First-principles data

* Ti2CrIr2PdAl2 (P-4m2): r2SCAN meta-GGA sizes of spin moments (with spin-orbit coupling, Ti) 0.30 μB, sizes of spin moments (with spin-orbit coupling, Cr) 1.85 μB, net spin moment (with spin-orbit coupling) 1.09 μB per formula unit
* monoclinic Ce2CaK3S6 (C2/m): r2SCAN+rVV10 band centre from the Fermi level (filled shells, S 3p) -2.33 eV
* monoclinic Al2CoSi2 (C2/m): DFT (PBEsol) density of states within about 0.2 eV of the Fermi level 0.296 states/eV per atom, shear modulus (Hill average) 62.12 GPa, Young's modulus (Hill average) 161.1 GPa, Poisson's ratio (Hill average) 0.297, longitudinal speed of sound in a polycrystal 7.309 km/s, transverse speed of sound in a polycrystal 3.928 km/s
* Zr(0001) on a monoclinic Al2O3(100) substrate: r2SCAN+rVV10 shortest distance across 2.30 Å, interface dipole 1.46 eV
* AlSbSe (P21/m), on the lattice of AlAsSe: RS-DDH theoretical smallest direct gap 1.894 eV
* cubic AlSr2AsO6 (Fm-3m): AM05 mean electronic relative permittivity 4.123, long-wavelength refractive index (mean over directions) 2.030, birefringence (extraordinary less ordinary index) 0.000
* monoclinic Cd2La3As6 (C2/m): r2SCAN meta-GGA interband ε2 (3 eV) 14, interband ε2 (5 eV) 9.3
* trigonal Ta2BaO6 (P-31m): DFT-LDA lowest optical phonon at the zone centre (negative if imaginary) 10.44 cm⁻¹
* orthorhombic Zn2OS (Pmmn): HISS theoretical band gap 2.9 eV [expt.: ZnO0.5S0.5 (alloy): band gap 2.6 eV (film)]
* monoclinic AuNaP2 (Cm): r2SCAN meta-GGA (remark: doubtful: it relaxed to a cell whose proportions differ from the given one's by over 8%) volume 23 Å³ per atom
* hexagonal AgKTe (P6_3/mmc): r2SCAN+rVV10 field gradient Vzz (Te) -22.6 ×10²¹ V/m², field gradient's asymmetry (Te) 0.00
* hexagonal Rh3LaB2 (P6/mmm): r2SCAN meta-GGA vibrational free energy (50 K) 43 meV/atom, vibrational free energy (100 K) 40 meV/atom, vibrational free energy (200 K) 24 meV/atom, vibrational free energy (298 K) -2 meV/atom, vibrational free energy (600 K) -120 meV/atom, vibrational free energy (1000 K) -335 meV/atom
* monoclinic C6H4BrNO (P2_1/c): r2SCAN+rVV10 field gradient Vzz (O) -18.4 ×10²¹ V/m², field gradient's asymmetry (O) 0.42, quadrupole coupling size (O) 11.4 MHz, highest NQR line (O) 3.30 MHz, field gradient Vzz (N) -9.56 ×10²¹ V/m², field gradient's asymmetry (N) 0.22
* trigonal AlYTeO6 (P-31c): r2SCAN meta-GGA rms displacement at 298 K (O, c) 0.076 Å, rms displacement at 298 K (O, perpendicular to c) 0.072 Å
* tetragonal AlCa2 (I4/mmm): r2SCAN meta-GGA unscreened plasma energy of free electrons 4.58 eV, least unscreened plasma energy over polarisations 4.39 eV, lowest plasmon 10.82 eV, plasmonic quality −ε1/ε2 at 633 nm 1.1, sunlight absorbed by an opaque piece 34 %, daylight through a 10 nm film 53 %
* orthorhombic UAuFrSe3 (Cmcm): r2SCAN+rVV10 density 8.16 g/cm³, formation energy with spin-orbit coupling -1.238 eV/atom
* trigonal Zn5Cu6Mg (P3m1): r2SCAN meta-GGA theoretical band gap 0.0 eV
* monoclinic Mg2BiLi3O6 (C2/m): r2SCAN with spin–orbit coupling valence spin splitting 0.00 meV, valence spin splitting coefficient α 0.00 eV Å, conduction spin splitting 0.00 meV, conduction spin splitting coefficient α 0.00 eV Å
* Ca3GeO (Pnma), at 600 K: r2SCAN meta-GGA frequency below which heat is carried (50%) 98 cm-1, frequency below which heat is carried (90%) 299 cm-1
* hexagonal Pd3Rh2Ti3 (P-62m): r2SCAN meta-GGA mean interband ε2 from 800 to 2500 nm 48
* HeAs2O3 (Fd-3m): r2SCAN+rVV10 electrons per atom (filled shells, As 4s) 1.4, band centre from the valence band top (filled shells, As 4s) -6.42 eV, electrons per atom (filled shells, As 4p) 1.7, band centre from the valence band top (filled shells, As 4p) -3.03 eV, electrons per atom (filled shells, O 2p) 5.0, band centre from the valence band top (filled shells, O 2p) -2.73 eV
* tetragonal CuPS3 (P4_2/mnm), under 4 GPa: DFT (PBEsol) theoretical band gap 0.9 eV [expt.: CuPS3 (P42/mnm) at ambient pressure: band gap 2.2 eV (298 K, UV-vis diffuse reflectance)]
* rhombohedral SnLiS2 (R-3m), (11-20)-oriented surface, film 9.4 angstroms in thickness: r2SCAN meta-GGA surface energy 0.1 J/m²
* monoclinic GaGeS3 (C2/m): r2SCAN+rVV10 quadrupole coupling size (Ge) 3.00 MHz, highest NQR line (Ge) 0.493 MHz
* rhombohedral InSiTe (R-3m): r2SCAN+rVV10 hole mass (in the ab plane) 1.2 m_e, hole mass (along c) 0.11 m_e
* tetragonal Ga2ZnGeN4 (I-42m): r2SCAN meta-GGA (remark: signs depend on the cell's orientation) electrons' part of the Pockels coefficient (r63) 0.67 pm/V, electrons' part of the Pockels coefficient (r41) 0.67 pm/V
* monoclinic FeOF (P2_1/c): r2SCAN+U field gradient Vzz (F) -8.12 ×10²¹ V/m², field gradient's asymmetry (F) 0.30
* Sc2CrC2 (C2/m), (001) surface, 22.0 Å film: vdW-DF3-opt1 (remark: doubtful: it includes the strain energy of another functional's geometry) surface energy 2.3 J/m²
* hexagonal CuPt3Sc3Ge2 (P-62m): r2SCAN meta-GGA (remark: metallic, and in good metals electrons carry most of the heat) bulk over shear modulus 2.24, longitudinal sound speed 4.90 km/s, transverse sound speed 2.59 km/s, mean sound speed 2.90 km/s, Debye temperature 338 K, minimum lattice thermal conductivity 0.86 W/(m K)
* monoclinic ZrO2, C-for-O substitution complexed with a Ca-for-Zr substitution: r2SCAN meta-GGA (remark: the host may rearrange around C_O–Ca_Zr(+1)) transition level above valence band (+1/-1) 2.69 eV
* Ca2BiIrO8 (Cmmm), holes: r2SCAN with spin–orbit coupling (remark: The undoped crystal's own electrons and holes change the coefficient by 10 μV/K or more up to 10¹⁹ per cm³ at 600 K and up to 10²⁰ at 900 K, and the second set's often at heavier doping and lower temperature too. Those values hang on the gap, and on giving electrons and holes the same relaxation time. r2SCAN usually makes a gap too narrow. HSE06 gives these bands a gap of 1.25 eV) Seebeck coefficient at 300 K (doping 1e+18 per cm³) 692 μV/K, Seebeck coefficient at 300 K (doping 1e+19 per cm³) 498 μV/K, Seebeck coefficient at 300 K (doping 1e+20 per cm³) 300 μV/K, Seebeck coefficient at 300 K (doping 1e+21 per cm³) 111 μV/K
* MgCoZn2 (I4/mmm): r2SCAN meta-GGA unscreened plasma energy of free electrons 4.92 eV, least unscreened plasma energy over polarisations 3.76 eV, lowest plasmon 13.89 eV, sunlight absorbed by an opaque piece 41 %, daylight through a 10 nm film 15 %, width of hyperbolic range 0.00 eV